Simulation summary

AgCuCdGeSe4 [#82], In_Cd by DFT-HSE06 -> (1+/0) thermodynamic transition level above the valence band edge 0.81 eV, (1+/0) thermodynamic transition level below the conduction band edge 0.00 eV
rock-salt VO [Fm-3m], on the r2SCAN+U structure by PBEsol with its own U and V -> μ_spin(V) 2.25 Bohr magnetons
rock-salt calcium sulphide, Ca diffusion via vacancies, q=-2 by RPA+ on r2SCAN's orbitals (remark: not checked against measurements) -> Em (shortest jump, 4.03 Å) 1.96 eV
KGaCl4 (potassium tetrachlorogallate) [#62] by r2SCAN+rVV10 -> energy above the convex hull 9 meV/atom, cohesive energy 3.31 eV/atom, mass density 2.45 g/cc
BaCaZnP2 [#36], C_P, 4a site at (0, 0.16, 0.55) by r2SCAN+rVV10 with HSE06 band edges -> emission linewidth at room temperature for electron capture by the 0 charge state 0.30 eV
α-Fe2O3 [R-3c] by DFT (LDA) -> isotropic modulus of rigidity 125 GPa, Young's modulus (isotropic average) 330 GPa, effective isotropic Poisson ratio 0.320, elastic stiffness constant C11 447 GPa, elastic stiffness constant C12 205 GPa, elastic stiffness constant C13 257 GPa; vs measured: shear modulus 91 GPa (hematite, 298 K), Young's modulus 228 GPa (298 K), Poisson's ratio 0.308 (hematite, polycrystal, 298 K, ultrasonic interferometry), C11 355.9 GPa (single crystal, 298 K, ultrasonic)
Zr3SiO8 [I-42m] by DFT-r2SCAN -> calculated energy gap 4.53 eV
Ca2Mg2Hf3ZrO12 [#76] by DFT-r2SCAN -> heat of formation -3.51 eV/atom
TiAl2 [#194] by DFT-r2SCAN -> G 93 GPa, E-modulus 223 GPa
PtPdCd [#12], at the lattice parameters of PtPdIn by DFT-r2SCAN -> electronic DOS in a window of about ±0.2 eV centered on the Fermi energy 0.523 states/eV per atom
h-BN [P63/mmc], interstitial Si by DD-RSH-CAM -> (2+/1+) thermodynamic transition level above the valence band edge 2.62 eV, (2+/1+) thermodynamic transition level below the conduction band edge 4.11 eV, (1+/0) thermodynamic transition level above the valence band edge 3.32 eV, (1+/0) thermodynamic transition level below the conduction band edge 3.42 eV, (0/1-) thermodynamic transition level above the valence band edge 4.55 eV, (0/1-) thermodynamic transition level below the conduction band edge 2.19 eV
SnGe4Si [#44], under 3 GPa by DFT-r2SCAN -> lattice constant a 4.027 Å, b-axis length 4.038 Å, lattice constant c 17.18 Å, mass density 5.197 g/cc, mean nearest-neighbor separation 2.446 Å